The ionization energy is 7.29 eV for bismuth (Bi), 7.55 eV for tantalum (Ta), 15.76 eV for argon (Ar) and 7.36 eV for ruthenium (Ru).